{"formula": "ScTe (scandium telluride)", "sg": "Fm-3m", "measured": "ScTe (P63/mmc): volume = 24.71 Å³/atom (293 K, diffraction)", "xc": "r²SCAN+rVV10", "volume per atom [Å^3/atom]": 25.1}
{"formula": "Li2GeO3", "sg": "P61", "measured": "Li2GeO3 (Cmc21): volume = 10.66 Å³/atom (diffraction)", "xc": "r²SCAN", "volume per atom [Å^3/atom]": 10.5}
{"formula": "ordered Ge0.5Si0.5O2", "sg": "I-4", "xc": "PBE", "volume per atom [Å^3/atom]": 15.7}
{"formula": "LuBiO4 (lutetium bismuth oxide)", "sg": "P4/nbm", "xc": "r²SCAN+rVV10", "volume per atom [Å^3/atom]": 12.5}
{"formula": "Li-Ba-Al compound Li8BaAl", "sg": "R-3m", "xc": "r²SCAN", "volume per atom [Å^3/atom]": 24.5}
{"formula": "In-Au-Sn compound In3AuSn", "sg": "Cm", "xc": "PBEsol", "volume per atom [Å^3/atom]": 24.0}
{"formula": "BaTh2C6 (barium thorium carbide)", "sg": "C2/m", "xc": "vdW-DF3-opt2", "volume per atom [Å^3/atom]": 17.0}
{"formula": "BaCuH3 (barium copper hydride)", "sg": "I4/mcm", "xc": "r²SCAN", "volume per atom [Å^3/atom]": 12.3}
{"formula": "perovskite ZnKF3", "measured": "volume = 13.29 Å³/atom (diffraction)", "xc": "PW91", "volume per atom [Å^3/atom]": 13.8}
{"formula": "LiFe4CrO8 (lithium iron chromium oxide)", "sg": "C2/m", "xc": "PBE+U", "volume per atom [Å^3/atom]": 10.6}
{"formula": "Tl3Sb2O4F", "sg": "Cm", "xc": "vdW-DF-cx", "volume per atom [Å^3/atom]": 20.8}
{"formula": "ZrI2Br", "sg": "C2/m", "xc": "r²SCAN", "volume per atom [Å^3/atom]": 37.5}
{"formula": "Ta-Pd compound TaPd2", "sg": "Immm", "measured": "volume = 15.36 Å³/atom (diffraction)", "xc": "LDA", "volume per atom [Å^3/atom]": 14.9}
{"formula": "c-Si", "case": "at p = 8 GPa", "measured": "Si (Fd-3m) at ambient pressure: volume = 20.02 Å³/atom (298 K, diffraction)", "xc": "PET-OMAD-S (machine-learned potential)", "volume per atom [Å^3/atom]": 18.6}
{"formula": "Co2Fe4SiP", "sg": "P-4m2", "xc": "r²SCAN+rVV10", "volume per atom [Å^3/atom]": 10.6}
{"formula": "K2PdF4 (potassium palladium fluoride)", "sg": "P4/mmm", "xc": "r²SCAN", "volume per atom [Å^3/atom]": 18.2}